DFT results

## CsBiMo2O8 (P-3)
r2SCAN results
volume: 22 A^3/atom

## Mn24Ni5 (#5)
r2SCAN results
volume: 13 A^3/atom

## Na3NbO4 (sodium orthoniobate) (#217)
r2SCAN results
volume: 12 A^3/atom
experiment: Na3NbO4 (C2/m): volume = 12.25 Å³/atom (300 K, diffraction)

## Pd2GaAs (P21/c)
r2SCAN results
volume: 16 A^3/atom

## Ca2Y5Fe2 (#64)
r2SCAN results
volume: 31 A^3/atom

## Y1.5Sc0.5Si2O7 (C2/m), random alloy
r2SCAN results
volume: 13 A^3/atom

## VCrCoIr (Pmmm)
r2SCAN results
volume: 13 A^3/atom

## GdTbO2Br2 (P4mm)
r²SCAN+rVV10 results
volume: 20 A^3/atom